## Rb2MgCdF6 (#123)
DD-r2SCANH with spin-orbit coupling results
calculated bandgap energy: 10.06 eV

## Ba3Ag4Sn4 (#71)
r2SCAN+rVV10 results
calculated bandgap energy: 0.00 eV

## Ba3CaSb2O9 (#164)
HSE06 results
calculated bandgap energy: 2.77 eV

## Ag2PdP2O7 (#15)
GW (G₀W₀@r2SCAN) results
calculated bandgap energy: 3.68 eV

## Rb2GdTbTe4 (#164)
HSE06 results
remark: 4f levels left out
calculated bandgap energy: 1.98 eV

## YbCo3 (#166)
r2SCAN results
calculated bandgap energy: 0.00 eV

## Ti3PtS8 (#166), (0001) biaxial strain, ε = +3%
r2SCAN+D3(BJ) results
calculated bandgap energy: 0.45 eV

## KZnGaBr4 (#11)
HSE06 results
calculated bandgap energy: 4.33 eV

## Ti5Ni7 (#164), (10-10) slab, 12.4 Å thick film
HSE06 results
calculated bandgap energy: 0.00 eV

## NbF5 (C2/m)
HSEsol results
remark: it relaxed far from the starting structure
calculated bandgap energy: 7.23 eV

## W3MoS3Se5 (P3m1), -1% biaxial strain in the (0001) plane
HISS results
calculated bandgap energy: 1.23 eV

## Tl4Mg3F10 (#139)
HSE06+D3 results
calculated bandgap energy: 4.59 eV

## Mn3GeCl8 (#166)
r2SCAN+U+rVV10 results
calculated bandgap energy: 3.68 eV

## ScZnGaSi (#47)
SCAN results
calculated bandgap energy: 0.00 eV

## lithium indium oxide (#166)
GW (G₀W₀@r2SCAN) results
calculated bandgap energy: 4.58 eV
experiment: LiInO2 (tetragonal, I41/amd): band gap 4.0 eV (powder, UV-vis diffuse reflectance)

## MnVSe3F (#8)
r2SCAN+rVV10 results
calculated bandgap energy: 0.00 eV

## ordered Sc2In0.5Al0.5 (#38)
HSE06 results
calculated bandgap energy: 0.00 eV

## Cu3AsSe4 (P-43m), -3% uniaxial strain along [001]
MVS results
calculated bandgap energy: 0.00 eV
experiment: unstrained Cu3AsSe4 (I-42m): band gap 0.88 eV (298 K)

## Ba3Ir2NbO9 (#194)
HSE06 results
calculated bandgap energy: 1.08 eV

## LaCuMgTe3 (#11)
r2SCAN+rVV10 results
calculated bandgap energy: 0.63 eV

## Sn3Si5 (R3m), at 8 GPa
HSEsol results
calculated bandgap energy: 0.50 eV

## Ba4SbN (#15)
HSE06 results
calculated bandgap energy: 0.00 eV

## HgBe2Te3 (Pmn21)
HSE06 results
calculated bandgap energy: 1.55 eV

## SrSi2O5 (Cmce)
r2SCAN results
calculated bandgap energy: 5.20 eV

## SrMg2Cu2 (#139)
r2SCAN results
calculated bandgap energy: 0.00 eV

## B13C2 (#166)
r2SCAN results
calculated bandgap energy: 0.00 eV

## RbZn2Br5 (#5)
M05-2X results
calculated bandgap energy: 7.36 eV

## BaNb2O6 (C2/m)
GW (G₀W₀@PBEsol) results
calculated bandgap energy: 5.42 eV
experiment: BaNb2O6 (C2221): band gap 3.84 eV (powder, diffuse reflectance)

## Bi15Mg32SbO72 (P3)
HSE06 results
calculated bandgap energy: 2.90 eV

## In5AlP5Sb (#25)
LDA results
calculated bandgap energy: 0.21 eV

## ZnHfN2 (#156)
r2SCANh results
calculated bandgap energy: 3.32 eV

## Y4RhBr5 (#12)
HSE06 results
calculated bandgap energy: 0.00 eV